Calculated properties

a hybrid's calculation of manganese's light (HSE06 ΔSCF on r²SCAN+U's structure, scaled to measurement) run on cubic Zn5O2F6 (P4_332), ion: Mn2+ finished: Mn²⁺ emission energy = 2.42 eV
a hybrid's calculation of manganese's light (HSE06 ΔSCF on r²SCAN+U's structure, scaled to measurement) run on rhombohedral La2MgSnO6 (R-3) finished: Mn²⁺ emission energy = 1.65 eV
a hybrid's calculation of manganese's light (HSE06 ΔSCF on r²SCAN+U's structure, scaled to measurement) run on trigonal MgPtTeO6 (P-31c) finished: Mn²⁺ emission energy = 2.03 eV